Calculated properties

Calculations on monoclinic TaW3Ag(0 1 0) (Cm, no. 8) (6.8 Å thick film) with DFT-PBE yield a vacuum work function of 4.87 eV.
Calculations on tetragonal LaAu2In2 (I4/mmm, no. 139) with DFT-r2SCAN yield an energy relative to competing phases of -9 meV atom⁻¹ and a N(E_F) of 0.49 per eV per atom.
Calculations on an atomically thin sheet of hexagonal WS2 (tungsten disulfide) (P63/mmc, no. 194) (1L) with MACE-MPA-0+D3(BJ) (machine-learned potential) yield a cleavage energy of 0.54 J/m².
With HSE06@PBE, we obtain for trigonal MgZnO2 (P3m1, no. 156) (+3% axial strain in the [0001] direction) a theoretical E_g^dir of 3.497 eV. Experiment gives MgZnO2 (alloy, P63mc) a band gap of 4.5 eV (film).
With DFT-r2SCAN, we obtain for Na2NiP2O7 (P-1) a cell volume per atom of 11.2 Å3/atom.
With r2SCAN+U, we obtain for tetragonal Fe3O4 (iron(II,III) oxide) (P41, no. 76) a largest site-resolved magnetic moment of 3.92 Bohr magnetons, a μ_0M_s of 0.62 T and an energy advantage of parallel spin alignment over the best alternative arrangement of -201 meV per magnetic atom. Experimentally, Fe3O4 (Fd-3m) has an ordered moment of 3.7 μB (powder, for Fe, 298 K, B (octahedral) site, room temperature uncertain). Experimentally, Fe3O4 (magnetite, Fd-3m) has a saturation magnetisation of 0.608 T.
Calculations on orthorhombic Li3Br2Cl (Cmc21, no. 36) with DFT-HSE06 yield a theoretical minimum direct band gap of 6.45 eV.
With PBE0, we obtain for Ti4PdPt3Si4 (P-43m) a theoretical E_g of 2.29 eV.
With r2SCAN+rVV10, we obtain for hexagonal CaAgP (P63/mmc, no. 194) a cell volume per atom of 20.5 Å3/atom. Measurements on CaAgP (P-62m) find a volume of 19.93 Å³/atom (diffraction).
With r2SCAN+U, we obtain for monoclinic AgMn3O6 (P2/m, no. 10) an enthalpy of formation of -1.60 eV per atom.
Calculations on monoclinic Ba2SrWO6 (P21/c, no. 14) with DFT-r2SCAN yield a theoretical minimum direct band gap of 3.47 eV.
With r2SCAN+rVV10, for the best-conducting or the mean polarisation, we obtain for half-Heusler CuCdSb an E_pl of the lowest plasmon mode (best-conducting or average polarization) of 11.97 eV.
Calculations on triclinic MnHfTa2O6 (P1, no. 1) with DFT-PBE yield a net spin moment of 0.30 μ_B/atom.
With DFT-PBEsol, we obtain for trigonal Pt2Al3 (P-3m1, no. 164) (+0.5% axial strain in the [0001] direction) a bulk resistivity at room temperature of 6.2 micro-ohm cm.
With RPBE, we obtain for Sn2SiO4 (Fd-3m) a cell volume per atom of 14.7 Å3/atom.
With PBEsol+D3(BJ), we obtain for rhombohedral KLaS2 (potassium lanthanum sulfide) (R-3m, no. 166) (+4.5% biaxial strain parallel to (0001)) a ΔE vs. the undeformed cell of 28.78 meV atom⁻¹ and a ⟨σ_∥⟩ (tension positive) of 3.786 GPa.
Calculations on epsilon-ZrH2 (I4/mmm) with DFT-r2SCAN yield an enthalpy of formation of -0.64 eV per atom. Measurements on it find a formation enthalpy of -169 kJ/mol (single crystal, 298 K).
With rev-vdW-DF2, we obtain for monoclinic NaSbS2 (C2/c) a cell volume per atom of 23.8 Å3/atom. In experiments on NaSbS2 (P-1), the volume is 23.95 Å³/atom (diffraction).
Calculations on orthorhombic Sr2BN2F (Pnma, no. 62) with DFT-r2SCAN yield a cell volume per atom of 16.4 Å3/atom. As measured, Sr2BN2F (Pnma) has a volume of 16.40 Å³/atom (diffraction).
Calculations on cubic Ba2FeOsO6 (Fm-3m, no. 225) with DFT-r2SCAN yield a D_calc of 7.88 g/cm³ and a crystal binding energy relative to isolated atoms of 5.60 eV per atom.
With DFT-PBEsol, we obtain for rhombohedral TlBiS2 (thallium bismuth sulfide) (R-3m, no. 166) (under 6 GPa) a C44 of 54.95 GPa, a Poisson's ratio (Hill) of 0.320, a longitudinal wave velocity of the polycrystalline aggregate of 3.661 km/s, a polycrystalline transverse sound velocity of 1.884 km/s and a θ_D from elastic constants of 218.9 K.
With DFT-r2SCAN, we obtain for orthorhombic LiFeTiO4 (Imma, no. 74) an enthalpy of formation of -2.50 eV per atom.
Calculations on orthorhombic HoAu3 (Pmmn, no. 59) with DFT-r2SCAN (remark: 4f moments left out) yield a net spin moment of 0.00 μ_B/atom.
With DFT-PBEsol, we obtain for tetragonal IrCuAl2 (P4/mmm, no. 123) (remark: without LO-TO splitting) an ω_max(Γ) of 341 cm^-1.